Calculated properties

1. V2S5 [P21/m], +0.5% uniaxial strain along [010]: PBEsol+DMFT Sommerfeld coefficient 1.386 mJ/(mol K²)
2. AgCrTe2 [R3m]: r2SCAN+rVV10 lattice vibrational entropy at 50 K 31.6 J/(mol K), lattice vibrational entropy at 100 K 73.6 J/(mol K), lattice vibrational entropy at 200 K 132.4 J/(mol K), lattice vibrational entropy at 298 K 170.4 J/(mol K), lattice vibrational entropy at 600 K 238.4 J/(mol K), lattice vibrational entropy at 1000 K 289.2 J/(mol K)
3. Al2VCl8 [C2/c]: r2SCAN+U+rVV10 lattice vibrational entropy at 50 K 48 J/(mol K), lattice vibrational entropy at 100 K 129 J/(mol K), lattice vibrational entropy at 200 K 257 J/(mol K), lattice vibrational entropy at 298 K 350 J/(mol K), lattice vibrational entropy at 600 K 529 J/(mol K), lattice vibrational entropy at 1000 K 667 J/(mol K)
4. MnCo2CuInSi [P3m1]: PET-OMat, harmonic, at constant volume, on a structure that the potential relaxed and DFT didn't harmonic phonon heat capacity at 298 K calculated with a machine-learned potential 137.4 J/(mol K)
5. PrAl2Si2 [P-3m1]: r²SCAN E_hull 7 meV per atom, total density of states (TDOS) at E_F 0.34 per eV per atom, bare electronic specific heat coefficient γ 4.05 mJ/(mol K²), ρ_calc 3.91 g/cm3
6. AgPN2 [I-42d], temperature: 300: PET-OMAD, anharmonic (SCPH), at 300 K, on a structure that the potential relaxed and DFT didn't MLIP-based SCPH volume V at room temperature 11.03 Å³ per atom, S_vib (300 K, SCPH, MLIP) 75.2 J/(mol K)
7. YSc2Al2 [P4/mbm]: r²SCAN E_hull 69 meV per atom, atomisation energy per atom 4.22 eV atom⁻¹, total density of states (TDOS) at E_F 0.96 per eV per atom, bare electronic specific heat coefficient γ 11.30 mJ/(mol K²), ρ_calc 3.40 g/cm3
8. Hf3Nb2Ga3 [P6_3/mcm]: r2SCAN, quasi-harmonic to first order, at constant pressure, with the electrons' part, if any C_p(300 K) from r2SCAN 193.6 J/(mol K)
9. Ca5Rh [Pnma]: r²SCAN E_hull 0.0 meV per atom, atomisation energy per atom 2.86 eV atom⁻¹, total density of states (TDOS) at E_F 0.65 per eV per atom, bare electronic specific heat coefficient γ 9.18 mJ/(mol K²), ρ_calc 2.44 g/cm3
10. LaNi3CuAl [P2/m]: r²SCAN E_hull 22 meV per atom, atomisation energy per atom 4.60 eV atom⁻¹, total density of states (TDOS) at E_F 0.70 per eV per atom, bare electronic specific heat coefficient γ 9.90 mJ/(mol K²), ρ_calc 7.46 g/cm3
11. 1T-ZrSe2: r2SCAN+rVV10 ρ(300 K) 5.31 g/cm3, static bulk modulus 29 GPa, inverse compressibility at 0 K 28 GPa, inverse compressibility at room temperature 25 GPa, heat capacity at constant pressure (T = 300 K) 72.0 J/(mol K), specific heat (300 K) 0.289 J g⁻¹ K⁻¹; vs measured: density = 5.48 g/cm³ (hexagonal)
12. La6IrS5 [C2/m]: r2SCAN+rVV10 E_hull 10 meV per atom, atomisation energy per atom 6.20 eV atom⁻¹, total density of states (TDOS) at E_F 0.61 per eV per atom, bare electronic specific heat coefficient γ 17.4 mJ/(mol K²), ρ_calc 6.39 g/cm3, spin-orbit-corrected formation energy per atom -2.165 eV atom⁻¹
13. orthorhombic FeB4: r2SCAN+DMFT at 600 K with a fixed double counting share of the density of states projected onto magnetic ions at the poorer gap edge in dynamical mean-field theory (0 if there is no gap or a wide band sets it) 0.00 %, electronic heat capacity coefficient by DMFT 4.5 mJ/(mol K²); vs measured: Sommerfeld coefficient = 10.2 mJ/(mol K²) (from the specific heat)
14. Y3RuGa3 [C2/m]: r²SCAN E_hull 13 meV per atom, atomisation energy per atom 4.57 eV atom⁻¹, total density of states (TDOS) at E_F 0.66 per eV per atom, bare electronic specific heat coefficient γ 10.92 mJ/(mol K²), ρ_calc 6.25 g/cm3
15. C4H8ClLiO2 [P2_12_12_1]: r2SCAN+rVV10 heat capacity at constant volume (50 K) 38 J/(mol K), heat capacity at constant volume (100 K) 70 J/(mol K), heat capacity at constant volume (200 K) 112 J/(mol K), heat capacity at constant volume (298 K) 147 J/(mol K), heat capacity at constant volume (600 K) 240 J/(mol K), heat capacity at constant volume (1000 K) 306 J/(mol K)
16. FeCu4ZnAl2 [P4/mmm]: r²SCAN E_hull 75 meV per atom, atomisation energy per atom 3.75 eV atom⁻¹, total density of states (TDOS) at E_F 0.22 per eV per atom, bare electronic specific heat coefficient γ 4.16 mJ/(mol K²), ρ_calc 7.13 g/cm3
17. Zr3TaCo8 [R3m]: r²SCAN E_hull 66 meV per atom, atomisation energy per atom 5.40 eV atom⁻¹, total density of states (TDOS) at E_F 0.73 per eV per atom, bare electronic specific heat coefficient γ 20.6 mJ/(mol K²), ρ_calc 9.38 g/cm3, spin-orbit-corrected formation energy per atom -0.166 eV atom⁻¹
18. VSn2Pt2S10 [P-3m1]: PBEsol+DMFT Sommerfeld coefficient 53.22 mJ/(mol K²)
19. Sr10Ca [C2/m]: r²SCAN E_hull 9 meV per atom, atomisation energy per atom 1.82 eV atom⁻¹, total density of states (TDOS) at E_F 0.69 per eV per atom, bare electronic specific heat coefficient γ 17.7 mJ/(mol K²), ρ_calc 2.48 g/cm3
20. Pd4BiP [P2_1/m]: r²SCAN E_hull 91 meV per atom, atomisation energy per atom 4.03 eV atom⁻¹, total density of states (TDOS) at E_F 0.41 per eV per atom, bare electronic specific heat coefficient γ 5.82 mJ/(mol K²), ρ_calc 10.71 g/cm3, spin-orbit-corrected formation energy per atom -0.321 eV atom⁻¹
21. Ca2Rh4PtSb3 [P-4m2]: r²SCAN E_hull 95 meV per atom, atomisation energy per atom 4.61 eV atom⁻¹, total density of states (TDOS) at E_F 0.76 per eV per atom, bare electronic specific heat coefficient γ 17.9 mJ/(mol K²), ρ_calc 8.59 g/cm3, spin-orbit-corrected formation energy per atom -0.677 eV atom⁻¹
22. Fe2C2N3H3F5 [C2/c]: r²SCAN heat capacity at constant volume (50 K) 46 J/(mol K), heat capacity at constant volume (100 K) 111 J/(mol K), heat capacity at constant volume (200 K) 182 J/(mol K), heat capacity at constant volume (298 K) 222 J/(mol K), heat capacity at constant volume (600 K) 291 J/(mol K), heat capacity at constant volume (1000 K) 328 J/(mol K)
23. TaCoAl5 [P4/mmm], on the lattice of HfCoAl5: PBEsol+DMFT Sommerfeld coefficient 9.975 mJ/(mol K²)
24. Zr3B4 [Immm]: r2SCAN, harmonic vib. entropy (298 K, r2SCAN) 110.6 J/(mol K), highest optical phonon frequency at the Gamma point calculated with r2SCAN without LO/TO splitting 688 1/cm, most negative vibrational frequency with the r2SCAN meta-GGA (0 if all frequencies are real) 0 1/cm, lowest optical phonon frequency ω_opt(Γ) in r2SCAN (< 0 if imaginary) 192 1/cm, r2SCAN phonon frequency averaged over all modes 400 1/cm, zero-point energy (ZPE) calculated with r2SCAN 74.5 meV per atom